zinc-blende boron antimonide by MS2 → cell volume per atom 17.8 A^3/atom
VFe2In (Fm-3m, No. 225) by PET-OMAD-S (machine-learned potential) → cell volume per atom 12.8 A^3/atom
La2C2I (C2/c, No. 15) by DFT-r2SCAN → cell volume per atom 24.2 A^3/atom
4H-zinc sulfide, initial space group P63mc by MS2 → cell volume per atom 19.6 A^3/atom [expt.: volume = 19.81 Å³/atom (4-layer polytype, diffraction)]
lithium gallate (I41/amd, No. 141) by DFT-PBEsol → cell volume per atom 8.7 A^3/atom [expt.: LiGaO2 (Pna21): volume = 10.75 Å³/atom (diffraction)]
Mg2PoTe (P-6m2, No. 187) by r²SCAN+rVV10 → cell volume per atom 27.2 A^3/atom
Hf7Ge3O20 (I41/a, No. 88) by DFT-HSE06 → cell volume per atom 10.8 A^3/atom
K3Ni4O8 (R-3m) by r²SCAN+rVV10 → cell volume per atom 11.8 A^3/atom
LiPdSn2 (Fm-3m, No. 225) by DFT-r2SCAN → cell volume per atom 19.0 A^3/atom
AuCo2BiO4 (C2/m, No. 12), -1% equibiaxial strain in (001) by DFT-PBEsol → cell volume per atom 11.8 A^3/atom
Pd5InP (P4/mmm, No. 123) by DFT-r2SCAN → cell volume per atom 15.5 A^3/atom
Li3Au (Fm-3m) by DFT-PBE → cell volume per atom 15.8 A^3/atom [expt.: volume = 15.64 Å³/atom (diffraction)]